Q: What does r²SCAN+rVV10 with HSE06 band edges give for a Vac_O center in SnO (Pmn21) (remark: further charges may be stable)?
A: The zero-phonon line for electron capture in charge state +1 is 1.35 eV, the reorganisation energy λ for electron capture by a centre of charge +1 is 0.64 eV, the mean phonon energy ħω for electron capture at q = +1 is 20 meV, the Huang–Rhys factor (lower bound) for electron capture in the +1 charge state is 32.5, the configuration-coordinate crossing-point barrier for electron capture by the +1 charge state is 0.20 eV and the peak emission energy E_em for electron capture at charge +1 (if radiative) is 0.71 eV.

Task: estimate the r2SCAN result for ScGe3 (Cmcm).
Answer: formation enthalpy -0.38 eV atom⁻¹

Q: What does r2SCAN give for the (100) SnHfBa2O6 surface (Fm-3m) (Ba2O2 termination above HfSnO4, from the bulk band edges)?
A: The E_vac − E_CBM is -0.79 eV.

Q: What does r2SCAN give for ZnIn2O4 (Pnma) (at 300 K)?
A: The κ_L along a is 5.5 W m⁻¹ K⁻¹, the lattice contribution to the b-axis thermal conductivity is 9.3 W m⁻¹ K⁻¹ and the κ_L along c is 3.5 W m⁻¹ K⁻¹.

Task: estimate the r2SCAN result for Hf4C2SbAs (P-6m2).
Answer: compression modulus 165 GPa

Q: What does vdW-DF-C09 give for ZnCd3Te4 (Amm2) (under uniaxial strain of +3% in the [100] direction)?
A: The elastic strain energy is 3.164 meV atom⁻¹ and the tension-positive uniaxial stress is 1.067 GPa.

Q: What does r2SCAN give for GdTeSe2O (P4/nmm) (+3.6% shear strain between [100] and [001]) (remark: without LO-TO splitting)?
A: The maximum zone-center phonon frequency (no LO-TO splitting) is 454 cm-1.

Task: estimate the r2SCAN result for AgTi3C (Cmcm).
Answer: Im ε_inter at ħω = 0.5 eV 47, Im ε_inter at ħω = 0.75 eV 47, Im ε_inter at ħω = 1 eV 32, Im ε_inter at ħω = 1.25 eV 31, Im ε_inter at ħω = 1.5 eV 24 and Im ε_inter at ħω = 2 eV 15

Q: What does r2SCAN give for Hg2CdSeTe2 (I-4m2)?
A: The mean atomic volume is 33.4 Å^3/atom.

Q: What does r²SCAN+rVV10 give for amorphous Sn66Si20Mg14 oxide (remark: a learned potential made the glass)?
A: The specific heat capacity in the harmonic approximation at 100 K is 0.173 J/(g K), the specific heat capacity in the harmonic approximation at 150 K is 0.264 J/(g K), the specific heat capacity in the harmonic approximation at 200 K is 0.337 J/(g K), the specific heat capacity in the harmonic approximation at 250 K is 0.393 J/(g K), the specific heat capacity in the harmonic approximation at 300 K is 0.436 J/(g K) and the specific heat capacity in the harmonic approximation at 400 K is 0.494 J/(g K).

Q: What does r2SCAN give for tetragonal Ru2Si3?
A: The ν of the strongest IR band is 454 cm-1, the infrared intensity I_IR of the strongest IR-active phonon is 1609 km/mol, the total IR intensity is 7463 km/mol and the highest polar longitudinal optical phonon frequency is 527 cm-1.

Q: What does r²SCAN+rVV10 with HSE06 band edges give for Fm-3m SrS(100) on R3c Ag3AsS3(11-20)?
A: The valence band step from Ag3AsS3 to SrS is -1.33 eV and the conduction band step from Ag3AsS3 to SrS is 0.313 eV.

Q: What does r²SCAN+rVV10 give for VPtTe2 (P21/c)?
A: The mean atomic volume is 23.7 Å^3/atom.

Task: estimate the r2SCAN result for ZnO2 (Pa-3) (-1.5% uniaxial strain along [111]).
Answer: calculated bandgap energy 2.78 eV
In experiments on ZnO2 (Pa-3), the band gap is 4.5 eV (nanostructure, optical measurement).

Q: What does PBEsol give for PdFeP (P4/nmm)?
A: The softest optical mode frequency at q = 0 (negative if unstable) is 75.43 cm-1.

Q: What does PBEsol give for Pd3Si4 (R-3m) ((0001)-plane biaxial strain: -1.2%)?
A: The average DOS within approximately ±0.2 eV of the Fermi level is 0.337 states/eV per atom, the elastic strain energy is 3.334 meV atom⁻¹ and the ⟨σ_∥⟩ (tension positive) is -2.826 GPa.